cubic Co$_3$VSe$_4$ [P$\bar{4}$3m, no. 215], double counting: fixed, kelvin: 600 by PBEsol+DMFT at 600 K with a fixed double counting => minimum of the magnetic-ion character at the VBM and at the CBM (DMFT, 0 if gapless or if the gap is set by a wide band) 0.0 %, mean long-time local moment on cobalt in dynamical mean-field theory 1.7 μB
trigonal YGeAs [P3m1, no. 156] by r2SCAN meta-GGA => density 5.24 g/cm3, formation energy ΔE$_{cp}$ relative to the most competing phases 289 meV/atom, cohesive energy 4.54 eV atom⁻¹, DOS at E$_F$ 0.11 per eV per atom
shandite-type Ni3Sn2S2 [R-3m], at 7.5 GPa by DFT (PBE) => average volume per atom 15.4 A^3/atom; vs measured: Ni3Sn2S2 (R-3m) at ambient pressure: volume = 16.19 Å³/atom (diffraction)
orthorhombic LuSeBr [Pmmn, no. 59] by HSE06+D3 => average volume per atom 28.1 A^3/atom